Calculated properties

rhombohedral Cu3Mg2SbO6 in R-3c, #167 by a hybrid's calculation of manganese's light (HSE06 ΔSCF on r²SCAN+U's structure, scaled to measurement) => energy of Mn²⁺'s emission 1.57 eV
monoclinic La2AgP2O in C2/m, #12 by HSE06 => computed least direct gap 0.66 eV, computed band gap with spin-orbit coupling 0.60 eV, density 6.09 g/cm³, energy above competing phases 26 meV/atom
a-B31Fe69 by r2SCAN (remark: a learned potential made the glass) => harmonic heat capacity (100 K) 0.225 J/(g K), harmonic heat capacity (150 K) 0.334 J/(g K), harmonic heat capacity (200 K) 0.407 J/(g K), harmonic heat capacity (250 K) 0.455 J/(g K), harmonic heat capacity (300 K) 0.488 J/(g K), harmonic heat capacity (400 K) 0.528 J/(g K)
monoclinic Sr2CoRh in P2/m, #10 by r2SCAN => volume 31.0 Å³ per atom